Calculated properties

According to r2SCAN, orthorhombic Ta₅V (space group Cmmm) has a magnetization M of 0.00 Bohr magnetons per atom.

At the TASK level, alpha-PbO2-type SnO₂ (under uniaxial strain of -2.4% in the [001] direction) shows a calculated minimum direct band gap of 3.123 eV. Measurements on SnO2 (Pbcn) find a band gap of 3.74 eV (film, optical transmission).